Simulation summary

Calculations on Zr4Ga2Al9Si in No. 47 with r2SCAN yield a Vzz at the Ga nucleus of 10.5 ×10²¹ V/m², an asymmetry parameter of the electric field gradient at Ga of 0.20, a magnitude of the Ga quadrupole coupling constant of 43.5 MHz, a highest NQR transition frequency for Ga of 21.9 MHz, a Vzz at the Si nucleus of 3.82 ×10²¹ V/m² and an asymmetry parameter of the electric field gradient at Si of 0.00.
Calculations on Mg3V2O8 in Cmce with r2SCAN yield a r.m.s. amplitude of vibration of magnesium parallel to the a axis at 298 K of 0.071 angstrom, an rms displacement of Mg along the b axis at 298 K of 0.081 angstrom, an rms displacement of Mg along c at 298 K of 0.075 angstrom, a r.m.s. amplitude of vibration of vanadium parallel to the a axis at 298 K of 0.064 angstrom, an rms displacement of V along the b axis at 298 K of 0.058 angstrom and an rms displacement of V along c at 298 K of 0.060 angstrom.
Calculations on interstitial Au in Ac2AlTiO5N in No. 107 with r²SCAN, against HSE06's band edges yield a donor CTL below the CB minimum of 1.24 eV, an acceptor level above the VBM of 2.63 eV and an ionisation energy of the defect's deepest level with respect to the closer band edge of 1.24 eV.
Calculations on Mg2AuGe in No. 59 with r2SCAN yield an ωp of 6.79 eV, a root mean square (RMS) electron velocity on the Fermi surface of 11.9 ×10⁵ m/s, a λ × ρ0 of 13.5 ×10⁻¹⁶ Ω m², a minimum plasma energy ħω_p of 5.47 eV, an ωp,max of 8.08 eV and a ρλ product along the best axis of 10.5 ×10⁻¹⁶ Ω m².
Calculations on Ta3Ag2 in I4/mmm with MACE-MPA-0 (machine-learned potential) yield an elastic stiffness constant C44 of 67.80 GPa, a νH of 0.354, an aggregate compressional wave velocity VP of 3.490 km s⁻¹, a speed of sound (shear waves, polycrystal) of 1.659 km s⁻¹ and a Debye temperature from elastic constants of 212.3 K.
With B3LYP+SOC, we obtain for CaN6 in No. 70 a calculated direct gap Eg,dir of 5.069 eV.
Calculations on Ca3Al2As4 in No. 15 (-1.2% isotropic strain within the (010) plane) with HSE06 (remark: without LO-TO splitting) yield a highest Γ-point phonon frequency of 377 cm^-1.
Calculations on C10H11NOS in No. 2 with r²SCAN+rVV10 yield an average electron effective mass of 3.30 mₑ.
Calculations on NaCl-type YTe with r²SCAN+rVV10 yield a ρ_calc of 6.22 g/cm^3, an atomization energy per atom of 4.97 eV/atom and a D(EF) of 0.561 per eV per atom.
With r²SCAN+rVV10 shifted to the HSE06 gap, we obtain for La2Te5O13 in No. 2 a photon energy hν at the 1 per micron onset of direct absorption of 4.38 eV, a calculated excess of the optical onset over the energy gap of 0.02 eV, a photon energy hν at the 10 per micron onset of direct absorption of 4.65 eV, an α_dir(589 nm) of 0.00 per μm and a limiting efficiency of a 0.5-micrometre-thick solar cell based on the direct absorption spectrum of 0.0 %.
Calculations on Ag5HgCl12 in No. 2 with r²SCAN+rVV10 yield an electron effective mass m* (in-plane) of 37 mₑ, an electron density-of-states effective mass of 12 mₑ, a Nc at room temperature of 1.1e+21 cm^-3, a separation between the lowest conduction band and the next one of the same spin of 0.05 eV, an effective mass of holes of 14 mₑ and a hole mass mh along the layers of 11 mₑ.
With r2SCAN, we obtain for alpha-BaAlF5 (300 K) a median phonon mean free path for heat conduction of 12 nm, a median vg of heat-carrying phonons of 2.2 km s⁻¹ and a median phonon scattering time for heat-carrying modes of 4.4 ps.
With r²SCAN+rVV10, we obtain for FrCl in Pm-3m a Pugh's ratio B/G of 1.67, a vl of 2.52 km s⁻¹, a transverse sound velocity of 1.45 km s⁻¹, an average elastic wave velocity vm of 1.61 km s⁻¹, a TD of 145 K and a minimum lattice thermal conductivity κ_min of 0.28 W/(m K).
Calculations on La2WN4(010) in No. 70 (film 8.0 angstroms in thickness) with HISS yield an E_vac − E_CBM of 2.96 eV.
With r²SCAN with HSE06 band edges, we obtain for antisite Ge on the N sublattice in cubic spinel Ge3N4 a ZPL for capture of a valence-band hole (initial charge state -1) of 2.53 eV, a Franck-Condon shift dFC for capture of a hole by a center of charge -1 of 0.59 eV, a mean phonon energy ħω for hole capture at q = -1 of 64 meV, a lower bound on the HR factor for hole capture at charge -1 of 9.1, a classical barrier ΔEb for non-radiative hole capture in the -1 charge state of 1.61 eV and a photoluminescence peak energy for radiative recombination of a valence-band hole with the defect in charge state -1 of 1.94 eV.
With r²SCAN+rVV10, we obtain for K6OTe2 in P-3m1 a mean Bader atomic volume of potassium of 23.2 Å3, a mean Bader atomic volume of oxygen of 22.0 Å3 and a mean Bader atomic volume of tellurium of 62.0 Å3.
With r2SCAN, we obtain for YMg6Zr in No. 187 a lightness in the CIE L*a*b* color space of 81, a CIELAB a* of 0.00, a colour coordinate b* of 2 and a CIELAB chroma C* of 2.
With r²SCAN+U, we obtain for NiPdPuO6 in No. 163 a hole effective mass in the ab plane of 3.4 mₑ and a hole effective mass along c of 16 mₑ.
With HSE06 + spin-orbit coupling, we obtain for electron carriers in C6H6CdN4O4 in No. 2 (remark: The electrons are so heavy that they may hop rather than move in bands, which the calculation assumes) a Seebeck coefficient at 900 K and a carrier concentration of 1e+18 cm⁻³ of -762 μV K⁻¹, a Seebeck coefficient at 900 K and a carrier concentration of 1e+19 cm⁻³ of -563 μV K⁻¹, a Seebeck coefficient at 900 K and a carrier concentration of 1e+20 cm⁻³ of -364 μV K⁻¹ and a Seebeck coefficient at 900 K and a carrier concentration of 1e+21 cm⁻³ of -165 μV K⁻¹.
With rVV10, we obtain for PdTa2S4Se2 in No. 12 (remark: without LO-TO splitting) a highest Γ-point phonon frequency of 353 cm^-1.
With r²SCAN+rVV10, we obtain for C15H15IN2O4 in No. 9 a V/N of 10.3 Å3/atom.
Calculations on K2CoAgH6 in No. 164 with r2SCAN yield an avg. Bader charge (K) of 0.82 e, an avg. Bader charge (Co) of 0.42 e, an avg. Bader charge (Ag) of 0.20 e and an avg. Bader charge (H) of -0.38 e.
Calculations on orthorhombic SiP with HSEsol yield a calculated lowest direct bandgap of 2.06 eV. Measurements on SiP (Cmc21) find a band gap of 1.71 eV.
With r2SCAN, we obtain for C15 ZrMo2 a shear modulus of 61 GPa and a Young's modulus E of 166 GPa. Experiment gives it a shear modulus of 66.1 GPa (C15 Laves, polycrystal, sample with 5% Mo, corrected for porosity, ultrasonic pulse-echo).